As measured, MgSO4 (Pnma, 24 atoms per cell, 293 K, diffraction) is found to have a volume of the conventional unit cell of 272 Å³. As measured, HoSe (NaCl type, Fm-3m, Z = 4) is found to have a volume of the conventional unit cell of 183 Å³. PbFe12O19 (magnetoplumbite, P63/mmc, Z = 2, 298 K) was studied experimentally, and its volume of the conventional unit cell equals 696 Å³. As measured, Bi4Te3 (laitakarite type, R-3m, hexagonal axes, 21 atoms per cell) is found to have a volume of the conventional unit cell of 712 Å³. NaCu3Ru4O12 (Im-3, 40 atoms per cell, diffraction) was studied experimentally, and its volume of the conventional unit cell equals 406 Å³. MnSb0.5Fe0.5O3 (alloy, melanostibite, ilmenite type, R-3, hexagonal axes, Z = 6, X-ray diffraction) was studied experimentally, and its volume of the conventional unit cell equals 339 Å³. ThRh2 (Ni2In type, P63/mmc, Z = 2) was studied experimentally, and its volume of the conventional unit cell equals 108 Å³. NaAlSiO4 (Pca21, Z = 8, diffraction) was studied experimentally, and its volume of the conventional unit cell equals 742 Å³. As measured, CdC6O4N2H2 (P21/c, Z = 4, 292 K, diffraction) is found to have a volume of the conventional unit cell of 676 Å³. K3V5O14 (P31m, 22 atoms per cell, 100 K, diffraction) was studied experimentally, and its volume of the conventional unit cell equals 324 Å³. CoSe (NiAs type, P63/mmc, Z = 2, 298 K) was studied experimentally, and its volume of the conventional unit cell equals 60 Å³. As measured, BaRh2 (Fd-3m, Z = 8, powder) is found to have a volume of the conventional unit cell of 488 Å³.